{"formula": "GaAl2Sb3", "sg": "Cc, monoclinic", "case": "Ga vacancy (V(Ga))", "xc": "r²SCAN+rVV10 with HSE06 band edges", "remark": "further charges may be stable", "unpaired-spin count for q = +1": 0.00, "unpaired-spin count for q = -1": 0.00, "unpaired-spin count for q = -2": 1, "unpaired-spin count for q = -3": 0.00}
{"formula": "MgAg3Sn", "sg": "Cmcm, orthorhombic", "xc": "r²SCAN+rVV10", "total magnetic moment per atom [Bohr magnetons per atom]": 0.00}
{"formula": "RhBi3", "sg": "Pnma", "xc": "r²SCAN+D4", "atomic volume [Å³ per atom]": 27.1}
{"formula": "Ta7Fe6B8", "sg": "P6/m", "xc": "r2SCAN", "shortest B–B distance [angstrom]": 1.84, "nearest-neighbour Fe–B distance [angstrom]": 2.17, "nearest-neighbour Ta–B distance [angstrom]": 2.38}
{"formula": "tetragonal CdP2", "experimental value": "refractive index = 3.422 (single crystal, at 632.8 nm, in the basal plane, 293 K), refractive index = 3.281 (single crystal, at 632.8 nm, along c, 293 K)", "xc": "r²SCAN shifted to the HSE06 gap", "no(589 nm)": 3.33, "refractive index along the c axis at 589 nm": 3.23}
{"formula": "NaLi3NiTeO6", "sg": "C2, monoclinic", "xc": "r²SCAN+U", "hole effective mass mh* at 4° from the (001) normal [m0]": 5.7, "b-axis hole mass mh,b [m0]": 7.3, "hole effective mass at 4° from the a axis [m0]": 23}
{"formula": "CoPtNi2Al4", "sg": "I4mm", "xc": "PET-OMat-S (machine-learned potential)", "bulk modulus [GPa]": 163}
{"formula": "Hg2BeTe3", "sg": "Imm2", "case": "neutral Hg vacancy, Hg-rich", "xc": "r²SCAN+rVV10", "E_form [eV]": 0.92}
{"formula": "Ba4SnS5", "sg": "I4, tetragonal", "xc": "r²SCAN+rVV10", "remark": "has imaginary modes", "frequency of the most unstable phonon mode [cm-1]": -23, "maximum phonon frequency [cm-1]": 285, "ωLO,max at Γ [cm-1]": 285}
{"formula": "CuAlO2 (10-10) (P6_3/mmc) on WSe2 (0001) (P6_3/mmc)", "xc": "r²SCAN+rVV10", "work of separation W_sep [J m-2]": 0.394, "minimum distance across the interface d_min [angstrom]": 3.10, "interfacial dipole [eV]": -0.0190}
{"formula": "Nb3VO8", "sg": "Cm, monoclinic", "xc": "r2SCAN", "formation energy per atom [eV atom⁻¹]": -2.77}
{"formula": "SrRuF6", "sg": "C2, monoclinic", "xc": "r²SCAN shifted to the HSE06 gap", "static index of refraction (electronic only)": 1.56, "ε∞": 2.45, "589 nm refractive index": 1.59, "zero-frequency electronic birefringence Δn(0)": 0.028, "589 nm birefringence": 0.031, "direct-transition absorption onset at α = 1 × 10⁴ cm⁻¹ [eV]": 2.63}